First-principles data

Q: What does r2SCAN give for hexagonal KCr2SbO6 in P6322, hexagonal?
A: The computed least direct gap is 2.98 eV.

Q: What does r2SCAN give for monoclinic BiScO4 in C2/c, monoclinic?
A: The volume is 12.0 Å³/atom.

Task: estimate the PET-MAD, by classical dynamics result for BaPbGaF7 in P-1 (element: F, temperature: 800, vacancies: 0) (remark: an upper limit).
Answer: log10 of F's tracer diffusion coefficient (or its upper limit) at 800 K in the perfect crystal, in dynamics under a universal potential -6.88 cm²/s and log10 of F's ionic conductivity (or its upper limit) at 800 K in the perfect crystal, in dynamics under a universal potential -1.68 S/cm

Task: estimate the PET-OMat-S (machine-learned potential) result for rock-salt SrSe in Fm-3m.
Answer: volume 31.3 Å³/atom
Experimentally, it has a volume of 30.23 Å³/atom (diffraction).

Task: estimate the LDA result for trigonal TiSiC2 in P3m1, trigonal (remark: doubtful).
Answer: mean electron effective mass 0.24 m_e

Q: What does r2SCAN+rVV10 give for tetragonal BaAg2O4 in P42/mmc, tetragonal?
A: The volume is 18.1 Å³/atom.

Task: estimate the rev-vdW-DF2 result for 3R-CaSi2 in R-3m.
Answer: computed band gap 0.00 eV
In experiments on CaSi2 (R-3m), the band gap is 0 eV (3-layer polytype, metallic, no gap).

Q: What does strained cells' stresses (r2SCAN) give for monoclinic GaPN2 in Cc, monoclinic?
A: The longitudinal modulus, as AMSET was given it is 254 GPa.

Q: What does r2SCAN give for tetragonal BaRh2Zn2B in P4/mmm, tetragonal?
A: The shear modulus is 62 GPa and the Young's modulus is 149 GPa.

Task: estimate the PET-OMat-S (machine-learned potential) result for orthorhombic TiNbGeSi3 in C222, orthorhombic.
Answer: shear modulus (Hill average) 108.9 GPa and Young's modulus (Hill average) 263.1 GPa

Q: What does r2SCAN give for orthorhombic BaSiH2 in Pnma, orthorhombic?
A: The mean electron effective mass is 0.44 m_e.

Q: What does r2SCAN+rVV10 give for monoclinic PbV2O6 in C2/m, monoclinic?
A: The net magnetic moment is 0.00 μB/atom.

Q: What does r2SCAN+rVV10 give for rhombohedral Tl4HfTe4 in R-3, rhombohedral?
A: The formation energy is -0.57 eV/atom.

Task: estimate the r2SCAN+D3(BJ) result for a free-standing 2D crystal of 3R-NbS2 (N = 4 layers).
Answer: cleavage energy 0.47 J/m2

Task: estimate the r2SCAN result for rhombohedral NbBe3 in R-3m, rhombohedral.
Answer: bulk modulus 158 GPa

Q: What does r2SCAN give for cubic MnNi3H in Pm-3m, cubic?
A: The density is 8.20 g/cm³, the energy above competing phases is 6 meV/atom, the cohesive energy is 4.06 eV/atom and the states at Fermi level is 0.64 per eV per atom.

Task: estimate the r2SCAN result for orthorhombic Ta5B6 in Cmmm, orthorhombic.
Answer: density 13.76 g/cm³, energy above competing phases -1 meV/atom, cohesive energy 7.84 eV/atom and states at Fermi level 0.23 per eV per atom

Task: estimate the r2SCAN+rVV10 result for monoclinic Hg2CdZnS4 in Pm, monoclinic.
Answer: density 6.18 g/cm³ and cohesive energy 2.62 eV/atom

Task: estimate the r2SCAN result for monoclinic NbVO5 in Cc, monoclinic.
Answer: static dielectric constant 24.2

Q: What does PBE give for Hf4NiPt in P4/nbm?
A: The volume is 19.0 Å³/atom.

Q: What does HSE06 give for cubic RbAsF6 in Fm-3m, cubic?
A: The computed band gap is 8.44 eV.

Task: estimate the r2SCAN+rVV10 result for orthorhombic CaNiGe in Pnma, orthorhombic.
Answer: density 5.39 g/cm³, cohesive energy 4.28 eV/atom and states at Fermi level 0.62 per eV per atom

Task: estimate the r2SCAN result for Nb5Si3 in I4/mcm.
Answer: density 7.07 g/cm³, energy above competing phases -61 meV/atom, cohesive energy 6.51 eV/atom and states at Fermi level 0.37 per eV per atom
As measured, it has a density of 7.16 g/cm³.

Task: estimate the r2SCAN+rVV10 result for a (10-1) slab of monoclinic Cs2Ag3Te2F in C2/m, monoclinic.
Answer: surface energy 0.34 J/m2

Task: estimate the r2SCAN+rVV10 result for hexagonal Nb3Te4 in P63/m, hexagonal.
Answer: spin polarisation of the current, negative for the minority spin 0.0 %, root-mean-square Fermi velocity 2.19 10⁵ m/s, lowest plasma frequency of any direction 0.50 eV, resistivity times mean free path 48.8 10⁻¹⁶ Ω m², resistivity times mean free path, along the best axis 17.9 10⁻¹⁶ Ω m² and resistivity times mean free path, along the worst axis 352.1 10⁻¹⁶ Ω m²

Task: estimate the BLYP result for cubic BaZn in Pm-3m, cubic (constrained to the BaCd lattice).
Answer: density of states within about 0.2 eV of the Fermi level 0.715 states/eV per atom, mean Fermi velocity 6.137 10⁵ m/s, Drude plasma energy (mean over directions) 4.404 eV and resistivity times mean free path, ρλ (mean over directions) 17.12 10⁻¹⁶ Ω m²

Task: estimate the r2SCAN+rVV10 result for elpasolite Cs2NaScF6.
Answer: formation energy -3.64 eV/atom

Task: estimate the PBEsol result for hexagonal Ta3Al in P63/mmc, hexagonal.
Answer: volume 17.2 Å³/atom

Task: estimate the PBEsol with the coupling to phonons result for Ti4GaN2H in P3m1.
Answer: Sommerfeld coefficient γ 9.92 mJ/(mol K²)

Task: estimate the PBEsol result for tetragonal BaFe2P2 in I4/mmm, tetragonal.
Answer: density 6.007 g/cm³, mean distance to the nearest neighbour 2.402 Å, lattice constant a 3.774 Å, lattice constant c 12.07 Å and mean distance from the Fe site to its 4 nearest neighbours 2.179 Å
In the lab, it shows a = 3.84, c = 12.442 Å (diffraction).

Q: What does r2SCAN give for trigonal PbLa2F2 in P-3m1, trigonal?
A: The net magnetic moment is 0.00 μB/atom.

Task: estimate the PBE result for tetragonal Fe6GaAs in P4/mmm, tetragonal.
Answer: volume 11.8 Å³/atom